compound	symmetry	case	theory	result	experiment
Mn1 O12 Ti1 V4	#5	-	r2SCAN+U	electron density of states mass 5.9 m_e; effective density of conduction states at 300 K 3.6e+20 per cm³; distance to the next conduction band of its spin 0.04 eV; hole mass 45 m_e; hole density of states mass 17 m_e; effective density of valence states at 300 K 1.8e+21 per cm³	-
Nb1 Pt6 Rh5	#71	-	r²SCAN	calculated band gap 0.0 eV	-
Fm-3m ZrO2(111) on R-3m KLaO2(0001)	-	-	r2SCAN+rVV10	work of separation 0.31 J/m²; shortest distance across 2.95 Å; interface dipole 1.20 eV	-
As1 Cl5 Rb2	#107	-	r2SCAN+rVV10	mean Bader charge (Rb) 0.87 e; mean Bader charge (As) 1.33 e; mean Bader charge (Cl) -0.62 e	-
Co1 Mg1 P2 Ru1	#119	-	r²SCAN	permittivity at 633 nm (ε1) 9.3; permittivity at 633 nm (ε2) 29	-
RbLiNbCl6	P-31c	-	r2SCAN+rVV10 shifted to the HSE06 gap	calculated onset above band gap 0.01 eV; onset of direct absorption at 10 per μm 4.41 eV; direct absorption at 589 nm 0.00 per μm; efficiency of an ideal solar cell 0.5 μm thick by direct absorption 8.7 %	-
low-BaSi2O5	-	-	LDA	static dielectric constant 8	static permittivity 6.7 (polycrystal, 92% dense, Hakki-Coleman resonator)
SiSn	P-6m2	+2% biaxial strain in the (0001) plane	PBEsol	lowest optical phonon at the zone centre (negative if imaginary) 44.61 cm⁻¹; mean lattice thermal conductivity at 300 K 44.24 W/(m K); lattice thermal conductivity across the c axis at 300 K 48.48 W/(m K); lattice thermal conductivity along the c axis at 300 K 35.78 W/(m K); mean lattice thermal conductivity at 300 K with a single isotope of each element 51.87 W/(m K)	-